First-principles data

SrMgZnGa2 (I-4m2, tetragonal), ε_biax = +1.5% in the (110) plane
functional: vdW-DF-cx
remark: without LO-TO splitting
highest phonon wavenumber at q = 0 (without LO–TO splitting): 250 cm⁻¹

Li2AlO(BO3) (P21/c)
functional: r²SCAN
remark: without LO-TO splitting
highest phonon wavenumber at q = 0 (without LO–TO splitting): 1432 cm⁻¹

Al3P2As (C222, orthorhombic)
functional: r²SCAN
remark: without LO-TO splitting
highest phonon wavenumber at q = 0 (without LO–TO splitting): 446 cm⁻¹

RhTe6Br3 (R-3c, rhombohedral)
functional: r²SCAN+rVV10
remark: without LO-TO splitting
highest phonon wavenumber at q = 0 (without LO–TO splitting): 206 cm⁻¹

Ca2Bi2O7 (C2/m, monoclinic)
functional: PBEsol
remark: without LO-TO splitting
highest phonon wavenumber at q = 0 (without LO–TO splitting): 708 cm⁻¹

Ca3CoIrO6 (C2/c, monoclinic)
functional: r²SCAN+U
remark: without LO-TO splitting
highest phonon wavenumber at q = 0 (without LO–TO splitting): 681 cm⁻¹

TiGaB (P-6m2, hexagonal), +1% biaxial strain in (0001), no Poisson relaxation
functional: LDA
remark: without LO-TO splitting
highest phonon wavenumber at q = 0 (without LO–TO splitting): 623 cm⁻¹

MgHg4Se4Te (I-4m2), +3.6% biaxial strain in the (001) plane
functional: WC
remark: without LO-TO splitting
highest phonon wavenumber at q = 0 (without LO–TO splitting): 276 cm⁻¹

InCrO2 (R-3m), +1% biaxial strain in the (11-20) plane
functional: PBEsol
remark: without LO-TO splitting
highest phonon wavenumber at q = 0 (without LO–TO splitting): 498 cm⁻¹

AuInPd2 (P4/mmm, tetragonal)
functional: PBEsol
remark: without LO-TO splitting
highest phonon wavenumber at q = 0 (without LO–TO splitting): 172 cm⁻¹

Zr2Zn (I4/mmm, tetragonal)
functional: r²SCAN
remark: without LO-TO splitting
highest phonon wavenumber at q = 0 (without LO–TO splitting): 202 cm⁻¹

NaAgAu2Se2 (C2/m, monoclinic)
functional: PBEsol
remark: without LO-TO splitting
highest phonon wavenumber at q = 0 (without LO–TO splitting): 244 cm⁻¹

SrSiO3 (strontium metasilicate) (P-1, triclinic)
functional: r²SCAN
remark: without LO-TO splitting
highest phonon wavenumber at q = 0 (without LO–TO splitting): 1037 cm⁻¹

La3Zn2Si (P4/mmm, tetragonal)
functional: SevenNet-l3i5 (machine-learned potential)
remark: without LO-TO splitting
highest phonon wavenumber at q = 0 (without LO–TO splitting): 221 cm⁻¹

O (oxygen) (C2/m, monoclinic)
functional: PET-MAD-S 1.6+D3(BJ) (machine-learned potential)
remark: without LO-TO splitting
highest phonon wavenumber at q = 0 (without LO–TO splitting): 1491 cm⁻¹

Ba5Bi2OS (P4/mmm, tetragonal)
functional: PBEsol
remark: without LO-TO splitting
highest phonon wavenumber at q = 0 (without LO–TO splitting): 251 cm⁻¹

Sr2ZnSnS5 (Cmc21, orthorhombic)
functional: r²SCAN
remark: without LO-TO splitting
highest phonon wavenumber at q = 0 (without LO–TO splitting): 351 cm⁻¹

WS2 (tungsten disulfide), two-dimensional (2D) nanosheet, in-plane strain: +1%, biaxial
functional: PET-OMat-S (machine-learned potential)
remark: without LO-TO splitting
highest phonon wavenumber at q = 0 (without LO–TO splitting): 421 cm⁻¹

WPtAu (P4/nmm)
functional: PET-OMat-S (machine-learned potential)
remark: without LO-TO splitting
highest phonon wavenumber at q = 0 (without LO–TO splitting): 205 cm⁻¹

layered lithium chromium oxide, +1.6% strain along [0001], no Poisson relaxation
functional: rigid-ion Morse (force field)
remark: not the ground state; without LO-TO splitting
highest phonon wavenumber at q = 0 (without LO–TO splitting): 766 cm⁻¹
expt.: unstrained LiCrO2 (R-3m): highest zone-centre phonon 589 cm⁻¹ (powder, Raman scattering at ambient conditions)

Mg2ZnNi (P4/mmm, tetragonal)
functional: PBEsol
remark: without LO-TO splitting
highest phonon wavenumber at q = 0 (without LO–TO splitting): 321 cm⁻¹

CaYSeS (R3m, rhombohedral)
functional: optB88-vdW
remark: without LO-TO splitting
highest phonon wavenumber at q = 0 (without LO–TO splitting): 275 cm⁻¹

LaNiBi (F-43m, cubic), +2.4% [001]/[110] shear strain
functional: PBEsol
remark: without LO-TO splitting
highest phonon wavenumber at q = 0 (without LO–TO splitting): 144 cm⁻¹

VTi2S3Se3 (P3m1)
functional: rVV10
remark: without LO-TO splitting
highest phonon wavenumber at q = 0 (without LO–TO splitting): 368 cm⁻¹